Simulation summary

TiAgAl2 (P4/mmm); PBEsol; energy of formation -0.3 eV per atom
InAlN2 (P3m1); PBEsol; mean electron mass 0.13 electron masses
B1 sodium chloride; r2SCAN; static permittivity 6 [measured: static permittivity = 5.9 (rocksalt, at 1 kHz)]
1.7 µm Ga4AsP3 film with a doping density of 1 × 10^15 cm^-3; VASP (mBJ) (remark: an upper limit); log10 of the tunnelling current at breakdown -20 A/cm²
NbCo2Al (P4/mmm), at the lattice parameters of NbRu2Al; LDA; calculated band gap 0.0 eV
potassium tetrafluoropalladate(II) (C2/m); r2SCAN; volume 17 Å³ per atom
Ir2AsPS2 (P2_1); r2SCAN; volume 16 Å³ per atom
cesium hexafluoroplatinate(IV) (Fm-3m); HSE06; calculated band gap 5.1 eV
GaBNAs (P-6m2), +1% (0001) biaxial strain, out-of-plane dimension fixed; PBE+D3(BJ) (remark: doubtful); mean in-plane stress, positive in tension 5.108 GPa
NaN3 (R-3m), at 10 GPa; r2SCAN; volume 11 Å³ per atom
tungsten (Im-3m); PBE; volume 16 Å³ per atom [measured: volume = 15.85 Å³/atom (diffraction)]
TaMoN2 (Pmm2); PBEsol; lowest optical phonon at the zone centre (negative if imaginary) 175.7 cm⁻¹; electron-phonon coupling constant λ 0.498; electrons' mean free path at 300 K 6.245 nm
Cs2HfOSe2 (Cmcm); r2SCAN+rVV10; net moment 0.0 μB per atom
Cs3NaPb8O18 (R-3m); r2SCAN+rVV10; bulk modulus 43 GPa
MnCo4Al3 (Im-3m); PBE; density 6.67 g/cm³; energy above competing phases 10 meV/atom; cohesive energy 4.75 eV/atom; states at Fermi level 0.32 per eV per atom
CaAlTeBr3 (P3m1); r2SCAN; calculated least direct gap 3.28 eV